{"formula": "orthorhombic Ti3In5", "sg": "Cmmm", "xc": "r2SCAN", "cell volume per atom [Å³/atom]": 19.9}
{"formula": "monoclinic CaSeBr", "sg": "C2/m", "xc": "r2SCAN+rVV10", "cell volume per atom [Å³/atom]": 27.1}
{"formula": "cubic zirconium monoarsenide", "sg": "Fm-3m", "case": "spin-restricted", "xc": "r2SCAN", "cell volume per atom [Å³/atom]": 20.3, "experimental value": "ZrAs (P63/mmc): volume 20.16 Å³/atom (diffraction)"}
{"formula": "monoclinic AgPt2S4", "sg": "P2/m", "xc": "r2SCAN", "cell volume per atom [Å³/atom]": 19.5}
{"formula": "orthorhombic Sc3Pt2Si3", "sg": "Cmcm", "xc": "r2SCAN", "cell volume per atom [Å³/atom]": 17.1}
{"formula": "rhombohedral Li2CaAg2P2", "sg": "R-3m", "case": "(10-10) in-plane biaxial strain of -0.8%", "xc": "PET-MAD-S 1.6 (machine-learned potential)", "cell volume per atom [Å³/atom]": 17.3}
{"formula": "monoclinic RbHg2O2", "sg": "C2/m", "xc": "r2SCAN", "cell volume per atom [Å³/atom]": 28.4}
{"formula": "TaTiMn4B2", "sg": "Amm2", "xc": "PBEsol", "cell volume per atom [Å³/atom]": 10.5}
{"formula": "tetragonal YCrGa5", "sg": "P4/mmm", "case": "spin-restricted", "xc": "PBEsol", "cell volume per atom [Å³/atom]": 17.4}
{"formula": "rhombohedral ordered In0.6Al0.4N", "sg": "R-3m", "xc": "PBEsol", "cell volume per atom [Å³/atom]": 10.9}
{"formula": "orthorhombic Mn3Ru4Al", "sg": "Pmmm", "xc": "r2SCAN", "cell volume per atom [Å³/atom]": 13.3}
{"formula": "In2Ga2SnO8", "sg": "C2/m", "xc": "MACE-MPA-0 (machine-learned potential)", "remark": "doubtful: it relaxed to a cell whose proportions differ from the given one's by over 8%", "cell volume per atom [Å³/atom]": 13.2}
{"formula": "monoclinic YFeSi2", "sg": "P21/m", "xc": "r2SCAN", "cell volume per atom [Å³/atom]": 16.3}
{"formula": "cubic K2PoTeO6", "sg": "Fm-3m", "xc": "r2SCAN", "cell volume per atom [Å³/atom]": 14.1}
{"formula": "tetragonal Mn3Pd12Cu", "sg": "P4/mmm", "xc": "r2SCAN", "cell volume per atom [Å³/atom]": 14.7}
{"formula": "ScHfN2", "sg": "R-3m", "xc": "PBEsol", "cell volume per atom [Å³/atom]": 11.2}